PBE run on NbMoN2 in Imm2, no. 44 finished: DOS within ~0.2 eV of EF = 0.376 states/eV per atom, average band velocity magnitude at EF = 4.742 10⁵ m/s
r2SCAN run on iron tetraphosphide in C2/c, no. 15 finished: mass density = 4.11 g/cc, decomposition energy ΔEd (compound minus competing phases) = 14 meV/atom, cohesive energy per atom = 3.98 eV atom⁻¹ [measured: FeP4 (monoclinic, P21/c): density 4.13 g/cm³ (298 K, X-ray density)]
r2SCAN run on yttrium oxysulfide in Amm2, no. 38 finished: total magnetic moment per atom = 0.0 μ_B/atom
PBEsol run on marcasite iron disulfide, at 15 GPa finished: lowest zone-center optical phonon frequency (negative if imaginary) = 220.9 cm^-1, isotropic average of the lattice thermal conductivity tensor at room temperature = 109.9 W m-1 K-1, Tr(κL)/3 at room temperature with zero isotopic mass variance = 120.3 W m-1 K-1 [measured: FeS2 (Pa-3) at ambient pressure: thermal conductivity 47.8 W/(m K) (single crystal, 295 K)]
PBEsol run on lithium cyanamide in I4/mmm, no. 139 finished: length of lattice vector a = 3.658 angstrom, c-axis length = 8.694 angstrom, mass density = 1.539 g/cc, ⟨dNN⟩ = 1.563 angstrom, minimum first-shell coordination distance d_min of N = 1.235 angstrom, maximum distance from N to its first-shell neighbors = 1.235 angstrom [measured: a = 3.69, c = 8.67 Å (tetragonal), density 1.51 g/cm³ (tetragonal)]
SCAN run on 2H-tungsten ditelluride, sheet, 1 layer finished: electron effective mass = 0.29 mₑ
r2SCAN, with polar phonons by Feynman's polaron run on sodium tetrafluorobromate in I4/mcm, no. 140 finished: Fröhlich polaron mass for electrons = 4.766 mₑ
r2SCAN+U run on LiCr2O4 in C2/c, no. 15 finished: mass density = 4.21 g/cc
r2SCAN run on hcp hafnium in P6_3/mmc, no. 194 finished: DOS within ~0.2 eV of EF = 0.658 states/eV per atom, average band velocity magnitude at EF = 4.647 10⁵ m/s
r2SCAN+rVV10 run on Pb2SnF6 in P2_1/m, no. 11 finished: atomic volume = 16 A^3/atom
r2SCAN+rVV10 run on FrCuNpTe3 in Cmcm, no. 63 finished: shear modulus μ = 16 GPa, Young's modulus E = 39 GPa
HSE06 run on ScTh2PSe4 in C2/c finished: theoretical energy gap = 1.3 eV
r2SCAN+rVV10 run on TlLaS2 in R-3m, no. 166 finished: formation energy per atom = -1.7 eV atom⁻¹
r2SCAN run on Al3Cu in Pm-3m, no. 221 finished: DOS within ~0.4 eV of EF = 0.346 states/eV per atom
r2SCAN run on potassium chlorate in Pnma, no. 62 finished: atomic volume = 17 A^3/atom [measured: volume 17.35 Å³/atom (296 K, diffraction)]
r2SCAN+U run on lithium manganese arsenate in Cmcm, no. 63 finished: mass density = 4.22 g/cc, decomposition energy ΔEd (compound minus competing phases) = -7 meV/atom